Q: What does DFT (r2SCAN) give for 193Ir Mössbauer spectroscopy of CoIr2 (Cm)?
A: The mean IS (vs. metallic Ir) is 0.41 mm/s.

Task: estimate the r2SCAN+rVV10 result for Pm-3m ThTe(100) on P2/c InNbO4(110) (remark: this method failed a lab check: work of separation).
Answer: work of interfacial separation 3.84 J/m²

Task: estimate the DFT (r2SCAN) result for CaZn2P2 (P-3m1) (at 600 K).
Answer: ω at 50% κ_ph accumulation 64 cm^-1 and ω at 90% κ_ph accumulation 122 cm^-1

Task: estimate the DFT (r2SCAN) result for AlCdCuTe3 (Cm).
Answer: phononic thermal conductivity κ_ph parallel to the crystallographic a axis at 300 K from the BTE at the r2SCAN level 4.90 W/m·K, b-axis lattice thermal conductivity at 300 K from the Boltzmann transport equation with r2SCAN 6.25 W/m·K, κ_ph ∥ c (300 K, BTE, r2SCAN) 5.06 W/m·K, phonon MFP at 50% of cumulative κ_L at 300 K from the Boltzmann transport equation with r2SCAN 131.1 nm, average lattice thermal conductivity κ_L at 300 K without isotope scattering (Boltzmann transport equation, r2SCAN) 5.50 W/m·K and 4ph scattering rate Γ_4ph normalised by the total rate for heat-carrying modes at 300 K (BTE with r2SCAN force constants) 15.8 %

Q: What does DFT (r2SCAN) give for B4Rh15Y5 (P4/mmm)?
A: The elastic shear modulus is 83.4 GPa, the E is 218 GPa, the Poisson ratio (ν) is 0.31, the density is 9.49 g/cc, the inverse volume compressibility is 191 GPa and the universal anisotropy index A^U is 0.16.

Q: What does r2SCAN with HSE06 band edges give for F on O's site in Y2SiO5 (P21/c) (site 4e at 0.11 0.12 0.94) (remark: further charges may be stable)?
A: The (+1/0) charge transition level above the VBM is 5.56 eV and the (+1/0) charge transition level below the CBM is 0.96 eV.

Q: What does HSE06+SOC give for PdS4Sb2 (P2_1/c)?
A: The undoped electrical conductivity over relaxation time at 900 K is 0.0019 ×10¹⁸ per Ω m s.

Q: What does DFT (r2SCAN) give for Pt6SbV (P4/mmm)?
A: The L* (CIELAB colour) is 81, the CIE a* is 0.00, the CIELAB yellow-blue coordinate b* is -1 and the chroma in the CIE L*a*b* colour space is 1.

Q: What does HSE06+SOC give for mobile electrons in Ba2InS5Y (Cmc2_1)?
A: The (PF/τ)_max (300 K) is 3.2 ×10¹⁰ W/(m K² s), the (PF/τ)_max (600 K) is 11 ×10¹⁰ W/(m K² s) and the (PF/τ)_max (900 K) is 20 ×10¹⁰ W/(m K² s).

Q: What does DFT (r2SCAN) give for amorphous WAuN (atomic ratio W:Au:N = 63:8:29) (remark: a learned potential made the glass)?
A: The density is 16.094 g/cc, the average coordination number is 9.594, the average bond length is 2.678 angstrom and the formation energy per atom is 0.150 eV atom⁻¹.

Q: What does DFT (r2SCAN) give for BiInS2 (P2_1/m)?
A: The volume per atom is 27 Å³ per atom.

Q: What does DFT (r2SCAN) give for Mn2Se4V (C2/m)?
A: The C46 is -3.9 GPa.

Q: What does DFT (r2SCAN) give for CuGdOSe (P4/nmm)?
A: The hydrostatic pressure coefficient of the energy gap is 57.2 meV/GPa, the calculated band gap volume deformation potential is -4.98 eV, the calculated slope of the minimum direct gap vs. ln(V/V_0) is -4.98 eV, the logarithmic volume derivative of the magnetic moment is 0.01 and the inverse volume compressibility is 86.9 GPa.

Q: What does hybrid DFT (HSE06) give for CaSb2O6 (Pbcn)?
A: The volume per atom is 13 Å³ per atom.
When CaSb2O6 (P-31m) is measured, the volume is 13.27 Å³/atom (294 K, diffraction).

Task: estimate the r2SCAN+SOC result for Pb3SnTe4 (Pm-3m) (remark: The undoped crystal's own electrons and holes change the coefficient by 10 μV/K or more up to 10¹⁹ per cm³ at 300 K, up to 10²⁰ at 600 K and up to 10²⁰ at 900 K, and the second set's often at heavier doping and lower temperature too. Those values, of which some even have their sign reversed, hang on the overlap, and on giving electrons and holes the same relaxation time. r2SCAN can close a real gap. HSE06 gives these bands no gap).
Answer: undoped electrical conductivity over relaxation time at 300 K 3.0 ×10¹⁸ per Ω m s, undoped electrical conductivity over relaxation time at 600 K 4.7 ×10¹⁸ per Ω m s and undoped electrical conductivity over relaxation time at 900 K 7.8 ×10¹⁸ per Ω m s

Q: What does DFT (r2SCAN) give for beta-CSi (absolute temperature 600 K)?
A: The ω at 50% κ_ph accumulation is 221 cm^-1 and the ω at 90% κ_ph accumulation is 397 cm^-1.

Q: What does DFT (r2SCAN) give for Au3NpPd2 (Imm2)?
A: The N(E_F) including spin-orbit coupling is 0.24 per eV per atom.

Q: What does DFT (r2SCAN) give for SrZnO2 (Pnma) (at 300 K)?
A: The median mean free path of heat-carrying phonons is 25 nm, the κ-weighted median phonon speed is 2.8 km/s and the median phonon scattering time for heat-carrying modes is 7.3 ps.

Task: estimate the DFT (r2SCAN) result for BiMgO3 (R3) (absolute temperature 600 K).
Answer: cubic anharmonicity of the forces at classical thermal amplitudes as a percentage of the harmonic term 22, 4ph percentage of the scattering rate of heat-carrying modes 11 and percent of lattice heat conduction due to interband phonon tunneling 32

Task: estimate the r2SCAN+rVV10 with HSE06 band edges result for the ZrRu(110)/SrSi6N8(100) interface (remark: this method failed a lab check: a barrier's change between two metals on one substrate).
Answer: Schottky barrier Φ_n 1.55 eV and Schottky barrier Φ_p 2.89 eV

Q: What does DFT (PBEsol) give for CsKAs2O4 (C2)?
A: The volume per atom is 20 Å³ per atom.

Q: What does DFT (r2SCAN) give for Mg2PtSc (F-43m)?
A: The calculated bandgap is 0.0 eV.

Task: estimate the r2SCAN with HSE06 band edges result for Mo on the In site (Mo_In) in In6MoO12 (R-3) (remark: further charges may be stable).
Answer: emission FWHM at 300 K for hole capture in charge state +2 0.62 eV

Task: estimate the PBEsol+D3(BJ) result for defect chalcopyrite Ga2HgS4.
Answer: volume per atom 21 Å³ per atom
In experiments on Ga2HgS4 (I-4), the volume is 22.21 Å³/atom (diffraction).

Task: estimate the DFT (r2SCAN) result for Ga4Pt2ScSr (Amm2).
Answer: N(E_F) including spin-orbit coupling 0.49 per eV per atom

Task: estimate the DFT (r2SCAN) result for CeCuLa2S5 (Cmc2_1).
Answer: site-resolved magnetic moment (Ce) 0.93 μ_B

Q: What does DFT (r2SCAN) give for FeMnNbTa (F-43m)?
A: The largest sphere-integrated spin magnetic moment is 1.65 μ_B.

Q: What does DFT (r2SCAN) give for LaMoN3(11-20) surface (R3c) (outermost layer a half layer of N, subsurface a half layer of N and N)?
A: The average surface stress (f_xx + f_yy)/2 (positive in tension) is 1.5 N/m.

Q: What does DFT (r2SCAN) give for cubic antiperovskite Ca3NP?
A: The elastic shear modulus is 58.1 GPa, the E is 136 GPa, the Poisson ratio (ν) is 0.17, the density is 2.64 g/cc, the inverse volume compressibility is 68.7 GPa and the universal anisotropy index A^U is 0.10.

Task: estimate the r2SCAN+rVV10 result for BiCl8KPb2 (P2/m).
Answer: d_NN(Bi–Cl) 2.71 angstrom, d_NN(Pb–Cl) 2.80 angstrom and d_NN(K–Cl) 3.02 angstrom

Q: What does r2SCAN+U give for MgFeV(P2O7)2 (P1)?
A: The avg. Bader charge (Mg) is 1.79 e, the avg. Bader charge (Fe) is 2.08 e, the avg. Bader charge (V) is 2.06 e, the avg. Bader charge (P) is 3.88 e and the avg. Bader charge (O) is -1.53 e.

Task: estimate the r2SCAN+rVV10 with HSE06 band edges result for 4H SiC(11-20) on Pbcm TlF(100).
Answer: valence-band edge of the film above that of the substrate 1.03 eV and conduction-band edge of the film above that of the substrate 0.676 eV